Simulation summary

formula  symmetry  case  experiment  functional  result
α-Ta2C  P-3m1  at 3 GPa  Ta2C (P-3m1) at ambient pressure: linear thermal expansion coefficient 7.8 10⁻⁶/K, heat capacity 60.95 J/(mol K) (298.15 K)  PET-OMAD-S (machine-learned potential)  lowest zone-centre optic mode frequency (negative when imaginary) 119.6 cm⁻¹; average linear thermal expansion coefficient at 300 K 5.234 ×10⁻⁶ K⁻¹; basal-plane linear expansion coefficient α$_{⊥}$ at 300 K 5.651 ×10⁻⁶ K⁻¹; c-axis coefficient of thermal expansion (CTE) at 300 K 4.399 ×10⁻⁶ K⁻¹; Grüneisen coefficient at a temperature of 300 K 1.587; constant-pressure heat capacity (Cp) at 300 K 59.31 J/(mol K)
NaCl-type sodium bromide (NaBr)  -  -  linear thermal expansion coefficient 41.9 10⁻⁶/K (295 K, compiled room-temperature measurements), Grüneisen parameter 1.55 (expansion), heat capacity 51.38 J/(mol K) (298 K), standard entropy 86.82 J/(mol K) (B1, 298 K)  GGA-PBE  average linear thermal expansion coefficient at 300 K 44.32 ×10⁻⁶ K⁻¹; Grüneisen coefficient at a temperature of 300 K 1.760; constant-pressure heat capacity (Cp) at 300 K 52.18 J/(mol K); S(298.15 K) 89.04 J/(mol K)
YPd$_{2}$Si$_{2}$  I4/mmm, No. 139  -  -  PET-OMAD-S (machine-learned potential)  lowest zone-centre optic mode frequency (negative when imaginary) 107.6 cm⁻¹; average linear thermal expansion coefficient at 300 K 11.38 ×10⁻⁶ K⁻¹; Grüneisen coefficient at a temperature of 300 K 1.981; constant-pressure heat capacity (Cp) at 300 K 116.15 J/(mol K); S(298.15 K) 153.45 J/(mol K)
NaI  Fm-3m  -  linear thermal expansion coefficient 45 10⁻⁶/K (295 K, compiled room-temperature measurements), Grüneisen parameter 1.71 (NaCl structure, from thermal data), heat capacity 52.1 J/(mol K) (298.15 K, evaluated compilation), standard entropy 98.5 J/(mol K) (298 K)  GGA-PBEsol  average linear thermal expansion coefficient at 300 K 41.60 ×10⁻⁶ K⁻¹; Grüneisen coefficient at a temperature of 300 K 1.748; constant-pressure heat capacity (Cp) at 300 K 52.14 J/(mol K); S(298.15 K) 97.50 J/(mol K)
Pb3GeS4  P213  -  -  a learned potential, harmonic, at constant volume, on a structure that the potential relaxed and DFT didn't  harmonic vibrational heat capacity at T = 298 K using a machine-learning force field (MLFF) 188.8 J/(mol K)
low-temperature LaIr$_{2}$Si$_{2}$  -  -  -  GGA-PBEsol  lowest zone-centre optic mode frequency (negative when imaginary) 115.5 cm⁻¹; average linear thermal expansion coefficient at 300 K 7.079 ×10⁻⁶ K⁻¹; Grüneisen coefficient at a temperature of 300 K 1.577; constant-pressure heat capacity (Cp) at 300 K 114.60 J/(mol K); S(298.15 K) 148.75 J/(mol K)
K4Mg4SbP3  I4mm  -  -  GGA-PBEsol  average high-frequency dielectric constant 6.536; average linear thermal expansion coefficient at 300 K 21.06 ×10⁻⁶ K⁻¹; Grüneisen coefficient at a temperature of 300 K 1.197; constant-pressure heat capacity (Cp) at 300 K 286.1 J/(mol K); S(298.15 K) 400.1 J/(mol K); long-wavelength refractive index n$_{∞}$ averaged over polarisation directions 2.557
TaSiAs  P4/nmm  -  -  GGA-PBEsol  S(298.15 K) 78.87 J/(mol K)
NaAg2As2  I4/mmm  element: Na  -  PET-MAD, harmonic, at constant volume, on a structure that the potential relaxed and DFT didn't  harmonic vibrational heat capacity at T = 298 K using a machine-learning force field (MLFF) 121.0 J/(mol K)
KNa$_{2}$Be$_{3}$Sb$_{3}$  P$\bar{6}$2m, No. 189  element: Na  -  PBEsol, harmonic  top-to-bottom frequency ratio of the lowest-lying gap in the PBEsol phonon spectrum (1 when there is no gap) 1.37; phonon zero-point energy (ZPE) with the PBEsol functional 39.8 meV per atom; vibrational entropy at 298 K (PBEsol) 303.3 J/(mol K); average Na vibrational frequency (PBEsol) 105 cm⁻¹; PBEsol ⟨F⟩ of Na 16 N/m; PBEsol rms displacement of Na along one axis at 0 K 0.0851 Å
B2 RhAl  Pm-3m  -  -  PET-OMAD-S (machine-learned potential)  average linear thermal expansion coefficient at 300 K 9.515 ×10⁻⁶ K⁻¹; Grüneisen coefficient at a temperature of 300 K 1.919; constant-pressure heat capacity (Cp) at 300 K 45.40 J/(mol K); S(298.15 K) 50.68 J/(mol K)
Cd$_{3}$HgS$_{4}$  P$\bar{4}$3m, No. 215  -  -  PET-OMAD-S (machine-learned potential)  average linear thermal expansion coefficient at 300 K 4.202 ×10⁻⁶ K⁻¹; Grüneisen coefficient at a temperature of 300 K 0.486; constant-pressure heat capacity (Cp) at 300 K 186.40 J/(mol K); S(298.15 K) 305.84 J/(mol K)
TcRhSb2  Pmn21  element: Sb  -  r2SCAN+rVV10, harmonic  r2SCAN ratio of the top to the bottom of the first phonon gap (1 if gapless) 1; DFT-r2SCAN zero point energy 30.2 meV per atom; vibrational contribution to the entropy at 298 K using the r²SCAN functional 133.6 J/(mol K); mean vibration frequency of antimony atoms with the r²SCAN meta-GGA 160 cm⁻¹; antimony mean force constant ⟨F⟩ calculated with r2SCAN 204 N/m; single-axis r.m.s. atomic displacement √⟨u²⟩ of Sb at T = 0 K (r2SCAN meta-GGA) 0.0317 Å
rock salt hafnium carbide (HfC)  -  -  linear thermal expansion coefficient 6.3 10⁻⁶/K (ceramic, mean up to the given temperature), heat capacity 37.5 J/(mol K) (298 K), standard entropy 41.21 J/(mol K) (298 K)  GGA-PBEsol  average linear thermal expansion coefficient at 300 K 5.324 ×10⁻⁶ K⁻¹; Grüneisen coefficient at a temperature of 300 K 1.594; constant-pressure heat capacity (Cp) at 300 K 37.90 J/(mol K); S(298.15 K) 38.80 J/(mol K)
potassium hexafluorobismuthate (KBiF6)  R$\bar{3}$, No. 148  -  -  r2SCAN, harmonic  r2SCAN ratio of the top to the bottom of the first phonon gap (1 if gapless) 1.11; DFT-r2SCAN zero point energy 44.6 meV per atom; vibrational contribution to the entropy at 298 K using the r²SCAN functional 252.0 J/(mol K)
CuAl  P-6m2  -  -  GGA-PBEsol  S(298.15 K) 59.96 J/(mol K)